r²SCAN gives Co2ZnGa5 (P42/m) an avg. spin mag. moment per Co (own + induced) of 0.44 Bohr magnetons.

r²SCAN gives Mg$_{5}$Rh$_{6}$Sb (Immm) a perceptual lightness L* of 79, a colour parameter a* of 1, a b* (CIELAB color) of 3 and a C* of 3.

r²SCAN gives AlHfTi2N4 (P2/m) a density of states within about 0.2 eV of the Fermi energy of 0.374 states/eV per atom.

r²SCAN gives NbCrB$_{2}$ (Amm2) a Re(ε) at 633 nm of 6.7 and an imaginary part of the dielectric function at 633 nm of 20.

HSE06 + SOC predicts that electrons in CdGeO3 ilmenite (R-3) has a maximum PF/τ at 300 K of 2.0 ×10¹⁰ W/(m K² s), a maximum PF/τ at 600 K of 5.6 ×10¹⁰ W/(m K² s) and a maximum PF/τ at 900 K of 10 ×10¹⁰ W/(m K² s).

r2SCAN+rVV10 predicts that LiCaUS4 (Imma) has a conduction-band effective mass along a of 20 m_0 and an electron effective mass m$_{e}$* along the c direction of 28 m_0.

r²SCAN gives Nd$_{2}$O$_{2}$Te (I4/mmm) (remark: 4f levels left out) an energy above the ground-state hull of 0.0 meV atom⁻¹, a crystallographic density D$_{x}$ of 6.97 g/cm³ and a formation enthalpy with spin-orbit coupling of -3.160 eV/atom.

vdW-DF-C09 predicts that 1T-NbSe2 (P-3m1) (+3.6% shear strain between [11-20] and [0001]) has a minimum optical phonon frequency ω$_{min}$ at the Γ point (imaginary modes negative) of 143.6 cm^-1.

r²SCAN predicts that La$_{6}$IrGe$_{2}$ (P-62m) has a wavelength of the reflectance dip of 500 nm and a R$_{min}$ at the reflectivity dip of 45 %.

r2SCAN0 predicts that Sr$_{4}$V$_{2}$O$_{4}$(Se$_{2}$O$_{5}$)(SeO$_{3}$)$_{4}$ (Fdd2) (based on the r2SCAN crystal structure) has a computed E$_{g}$ of 5.10 eV. In experiments on Sr4V2O4(Se2O5)(SeO3)4 (Fdd2), the band gap is 2.66 eV (powder, UV-vis diffuse reflectance).

GW (G0W0 from HSE06) gives Zn4As2IBr (I-4) (+1.6% biaxial strain in the (100) plane, other dimensions held) a computed E$_{g}$ of 2.52 eV.

r2SCAN with HSE06 band edges predicts that Au$_{i}$ in Ba$_{4}$AgAuO$_{6}$ (Cmcm) (remark: further charges may be stable) has a PL band width W(300 K) for hole capture by the 0 state of 0.60 eV.

r2SCAN + SOC predicts that electrons in Bi2GeTe4 (R-3m) (remark: The undoped crystal's own electrons and holes change the coefficient by 10 μV/K or more up to 10¹⁸ per cm³ at 300 K, up to 10¹⁹ at 600 K and up to 10²⁰ at 900 K, and the second set's often at heavier doping and lower temperature too. Those values, of which some even have their sign reversed, hang on the gap, and on giving electrons and holes the same relaxation time. r2SCAN usually makes a gap too narrow. HSE06 gives these bands a gap of 0.07 eV) has a largest ratio of power factor to scattering time at 300 K with a thermopower of at least 100 μV/K in magnitude of 2.8 ×10¹⁰ W/(m K² s) and a largest ratio of power factor to scattering time at 600 K with a thermopower of at least 100 μV/K in magnitude of 7.3 ×10¹⁰ W/(m K² s).

HSE predicts that Ba$_{5}$RhSb$_{2}$ (Pbam) has a computed E$_{g}$ of 0.00 eV.

r²SCAN predicts that Ni$_{4}$Au$_{3}$ (I4/mmm) has a d$_{NN}$(Ni–Ni) of 2.39 angstrom and a closest Ni–Au contact distance of 2.68 angstrom.

HSE gives ZnHfN$_{2}$ (P3m1) (temperature: 300) a largest eigenvalue of the κ$_{l}$ tensor at 300 K (HSE06 + BTE) of 10.59 W/(m K), an isotopically pure mean κ$_{L}$ at 300 K (HSE06, BTE) of 10.24 W/(m K), a fractional four-phonon scattering rate Γ$_{4}$/Γ$_{tot}$ of heat-carrying phonons at 300 K from the HSE06 Boltzmann transport equation (BTE) of 8.1 %, a phonon MFP at 50% of cumulative κ$_{L}$ at 300 K from the HSE06 Boltzmann transport equation of 40.5 nm, a κ$_{L}$ along a at 300 K (HSE06, BTE) of 10.59 W/(m K) and a HSE06 phonon thermal conductivity in the b direction at 300 K from Boltzmann transport theory of 10.59 W/(m K).

r²SCAN predicts that HoRuSi (Pnma) (remark: metallic, and in good metals electrons carry most of the heat) has an electron thermal conductivity k$_{e}$ at 300 K (WF law) of 10 W/(m K), a B/G of 2.49, a v$_{l}$ of 4.88 km/s, a v$_{t}$ of 2.49 km/s, an average acoustic velocity of 2.79 km/s, a Debye temperature T$_{D}$ of 320 K and a minimum lattice thermal conductivity of 0.81 W/(m K).

r2SCAN+rVV10 predicts that BaMn2Bi2 (I4/mmm) has a density-of-states mass of conduction electrons of 0.77 m_0, a conduction band effective density of states N$_{c}$ at 300 K of 1.7e+19 per cm³, an energy offset of the next same-spin conduction band of 0.02 eV, a hole effective mass m$_{p}$* of 0.58 m_0, a density of states effective mass of holes of 1.5 m_0 and an effective density of states for holes at T = 300 K of 4.7e+19 per cm³.

r²SCAN gives Zr$_{3}$RhAl$_{3}$Si$_{2}$ (P-62m) a N(E$_{F}$) of 0.58 per eV per atom.

r²SCAN gives Zr2Pt9Sn (P4/mmm) an interband ε$_{2}$ at 3 eV of 23 and an interband ε$_{2}$ at 5 eV of 9.9.

r2SCAN+rVV10 predicts that Au$_{2}$GeTe$_{3}$ (Cmc2$_{1}$) has a N(E$_{F}$) of 0.045 per eV per atom.

r²SCAN gives Y$_{2}$Rh$_{3}$PtGa$_{4}$ (P-4m2) a Re(ε) at 633 nm of -3.6 and an imaginary part of the dielectric function at 633 nm of 13.

r2SCAN+rVV10 gives SrThBr$_{6}$ (Pmma) a computed direct gap E$_{g}$^dir of 2.91 eV and a computed E$_{gap}$ with SO coupling of 2.69 eV.

r²SCAN gives Ti$_{2}$Zn$_{2}$Al (I4/mmm) a magnetic moment per atom of 0.00 μ_B/atom.

r²SCAN gives Ba$_{3}$Al(BO$_{3}$)$_{3}$ (R-3) (at T = 600 K) a percentage ratio of third-order to harmonic forces under classical thermal sampling of 19, a four-phonon share of heat-carrying phonon scattering in per cent of 9 and a percentage contribution of tunneling to thermal conductivity of 26.

r2SCAN+rVV10 gives amorphous Ta34La30Ti27Si9 oxide (remark: a learned potential made the glass) a dens. of 6.052 g/cm³, an E of 91.373 GPa, an average cation coordination number of 6.080, a mean bond length ⟨d⟩ of 2.149 angstrom and a formation energy of -3.357 eV/atom.

r2SCAN+rVV10 predicts that K$_{2}$In$_{2}$Sb$_{2}$O (C2/m) has a closest In–O contact distance of 2.09 angstrom, a closest In–Sb contact distance of 2.85 angstrom and a closest K–O contact distance of 2.97 angstrom.

HSE gives Li on Mg's site in MgTa2O6 (Pbcn) (remark: further charges may be stable) a (-/0) charge transition level above the VBM of 0.73 eV and a (-/0) charge transition level below the CBM of 5.03 eV.

r2SCAN+DMFT at 600 K with a fixed double counting gives Fe$_{2}$Ga$_{3}$ (P-3m1) (double counting: fixed, kelvin: 600) a DMFT magnetic-ion character of the band-edge states (lesser of the two edge values, 0 if there is no gap or a broad band defines it) of 0.00 %.

PBEsol+DMFT predicts that DyFe3B2 (P6/mmm) (+2.25% shear strain between [11-20] and [0001]) has a maximum dynamically screened moment of a d shell in the paramagnetic state of 0.581 Bohr magnetons, a maximum equal-time d-shell moment of 1.791 Bohr magnetons and a quasiparticle mass renormalization of 1.767.

r²SCAN gives a dilute Si solute in Mg$_{5}$Pd$_{2}$ (P6$_{3}$/mmc) (remark: it replaces Mg) a solution energy referenced to the solute chemical potential at saturation of -0.13 eV and a volume difference relative to the pure host of -11.1 Å³ per solute atom.

HSE predicts that interstitial H in V2O5 (C2/m) has a (0/+) charge transition level above the VBM of 2.36 eV and a (0/+) charge transition level below the CBM of 0.78 eV.